Simulation summary

Q: What does DFT-r2SCAN give for PbGa$_{2}$O$_{4}$(111) (Ama2)?
A: The surface energy per unit area is 1.1 J m⁻².

Q: What does r2SCAN+rVV10 give for rhombohedral Ga$_{2}$O$_{3}$(01-12) covered by cubic Ta(100)?
A: The shortest distance across the interface is 2.03 angstrom and the interfacial dipole is -0.14 eV.

Task: estimate the DFT-HSE06 result for LiCrO$_{2}$ (Fd-3m).
Answer: largest magnitude of the magnetisation integrated over one Cr-centred atomic sphere 2.44 μ_B
In the lab, LiCrO2 (R-3m) shows an ordered moment of 2.68 μB (for Cr, neutron diffraction).

Task: estimate the r2SCAN+U result for orthorhombic perovskite CaMnO$_{3}$(001) (terminated by 2 O, with O beneath).
Answer: local magnetic moment of the topmost Mn atoms 2.34 μ_B